Calculated properties

1. NaCdPO4 (sodium cadmium phosphate) (Pnma, No. 62): r2SCAN second-order elastic constant C11 118 GPa, second-order elastic constant C12 71.6 GPa, second-order elastic constant C13 63.1 GPa, second-order elastic constant C22 145 GPa, second-order elastic constant C23 58.7 GPa, second-order elastic constant C33 141 GPa
2. Ni7Al (Fm-3m, No. 225): r2SCAN second-order elastic constant C11 270 GPa, second-order elastic constant C12 158 GPa, second-order elastic constant C44 142 GPa
3. Ca2Au3Al (Cm, No. 8): r2SCAN second-order elastic constant C44 24.2 GPa, second-order elastic constant C55 24.1 GPa, second-order elastic constant C66 28.5 GPa, second-order elastic constant C15 7.2 GPa, second-order elastic constant C25 14.6 GPa, second-order elastic constant C35 4.2 GPa
4. BiPaS4 (C2/m): r²SCAN+rVV10 second-order elastic constant C44 32.9 GPa, second-order elastic constant C55 24.6 GPa, second-order elastic constant C66 13.0 GPa, second-order elastic constant C15 -10.9 GPa, second-order elastic constant C25 -6.8 GPa, second-order elastic constant C35 -27.0 GPa
5. C8H5NO6 (C2/c, No. 15): r²SCAN+rVV10 second-order elastic constant C44 6.1 GPa, second-order elastic constant C55 22.0 GPa, second-order elastic constant C66 12.4 GPa, second-order elastic constant C15 -18.1 GPa, second-order elastic constant C25 -2.0 GPa, second-order elastic constant C35 -10.7 GPa
6. FeIn2TeSe3 (P1): r²SCAN+rVV10 second-order elastic constant C24 -3.6 GPa, second-order elastic constant C25 0.5 GPa, second-order elastic constant C26 1.5 GPa, second-order elastic constant C34 -3.6 GPa, second-order elastic constant C35 -3.1 GPa, second-order elastic constant C36 0.6 GPa
7. CaAl4O7 (calcium dialuminate) (C2/c, No. 15): r2SCAN second-order elastic constant C46 10.9 GPa
8. Sc2In3 (P4/m, No. 83): r2SCAN second-order elastic constant C11 117 GPa, second-order elastic constant C12 38.0 GPa, second-order elastic constant C13 50.1 GPa, second-order elastic constant C33 109 GPa, second-order elastic constant C44 51.2 GPa, second-order elastic constant C66 43.1 GPa
9. Mg2AlB6 (Pbam): r2SCAN second-order elastic constant C44 65.3 GPa, second-order elastic constant C55 64.1 GPa, second-order elastic constant C66 209 GPa
10. Mg3Si2 (P43212, No. 96): r2SCAN (remark: elastically unstable) second-order elastic constant C11 60.0 GPa, second-order elastic constant C12 66.1 GPa, second-order elastic constant C13 52.5 GPa, second-order elastic constant C33 91.6 GPa, second-order elastic constant C44 33.3 GPa, second-order elastic constant C66 12.6 GPa
11. ScCo2NiB (P4/mmm, No. 123): r2SCAN second-order elastic constant C11 352 GPa, second-order elastic constant C12 55.9 GPa, second-order elastic constant C13 53.3 GPa, second-order elastic constant C33 335 GPa, second-order elastic constant C44 60.3 GPa, second-order elastic constant C66 64.0 GPa
12. NiSeO2 (P1, No. 1): r²SCAN+U second-order elastic constant C11 82.4 GPa, second-order elastic constant C12 14.0 GPa, second-order elastic constant C13 19.4 GPa, second-order elastic constant C22 81.2 GPa, second-order elastic constant C23 31.2 GPa, second-order elastic constant C33 166 GPa
13. Ho3GaO6 (Cmc21, No. 36): r2SCAN second-order elastic constant C11 283 GPa, second-order elastic constant C12 86.6 GPa, second-order elastic constant C13 98.6 GPa, second-order elastic constant C22 267 GPa, second-order elastic constant C23 96.6 GPa, second-order elastic constant C33 330 GPa
14. RbK2PtO2 (Pnnm, No. 58): r2SCAN second-order elastic constant C44 16.3 GPa, second-order elastic constant C55 12.7 GPa, second-order elastic constant C66 27.5 GPa
15. CaSc2VO6 (P1, No. 1): r²SCAN+U second-order elastic constant C11 300 GPa, second-order elastic constant C12 145 GPa, second-order elastic constant C13 106 GPa, second-order elastic constant C22 273 GPa, second-order elastic constant C23 103 GPa, second-order elastic constant C33 244 GPa
16. α-bismuth ferrite: PBEsol+U second-order elastic constant C11 234 GPa, second-order elastic constant C12 132 GPa, second-order elastic constant C13 63.5 GPa, second-order elastic constant C33 153 GPa, second-order elastic constant C44 44.5 GPa, second-order elastic constant C14 17.8 GPa; vs expt.: C11 = 215 GPa (by acoustic pump-probe spectroscopy, on a single crystal), C44 = 40 GPa (by acoustic pump-probe spectroscopy, on a single crystal)
17. Sr3Cu2Sn7 (Cmmm, No. 65): r2SCAN second-order elastic constant C44 24.5 GPa, second-order elastic constant C55 31.3 GPa, second-order elastic constant C66 32.0 GPa
18. C15H10ClNO (P-1, No. 2): r²SCAN+rVV10 second-order elastic constant C44 7.0 GPa, second-order elastic constant C55 6.9 GPa, second-order elastic constant C66 6.7 GPa, second-order elastic constant C14 0.9 GPa, second-order elastic constant C15 0.9 GPa, second-order elastic constant C16 -0.4 GPa
19. Ba6BiSb2As (P21/c, No. 14): r²SCAN+rVV10 second-order elastic constant C44 9.2 GPa, second-order elastic constant C55 3.4 GPa, second-order elastic constant C66 12.2 GPa, second-order elastic constant C15 -0.7 GPa, second-order elastic constant C25 -2.0 GPa, second-order elastic constant C35 0.9 GPa
20. Mg2Pt2Zn3 (C2/m, No. 12): r2SCAN second-order elastic constant C44 86.9 GPa, second-order elastic constant C55 54.1 GPa, second-order elastic constant C66 69.2 GPa, second-order elastic constant C15 -10.7 GPa, second-order elastic constant C25 -15.0 GPa, second-order elastic constant C35 25.9 GPa
21. K2RhF6 (P-3m1): r2SCAN (remark: elastically unstable) second-order elastic constant C11 36.3 GPa, second-order elastic constant C12 56.7 GPa, second-order elastic constant C13 18.8 GPa, second-order elastic constant C33 49.3 GPa, second-order elastic constant C44 12.3 GPa, second-order elastic constant C14 -3.1 GPa
22. Sr2MnZrO6 (Fm-3m, No. 225): r²SCAN+U second-order elastic constant C11 356 GPa, second-order elastic constant C12 90.6 GPa, second-order elastic constant C44 97.1 GPa
23. TaCoGe (Pnma, No. 62): r2SCAN second-order elastic constant C11 364 GPa, second-order elastic constant C12 173 GPa, second-order elastic constant C13 148 GPa, second-order elastic constant C22 336 GPa, second-order elastic constant C23 185 GPa, second-order elastic constant C33 385 GPa
24. SiTe (silicon monotelluride) (Cmc21, No. 36): r²SCAN+rVV10 second-order elastic constant C44 9.9 GPa, second-order elastic constant C55 9.3 GPa, second-order elastic constant C66 25.4 GPa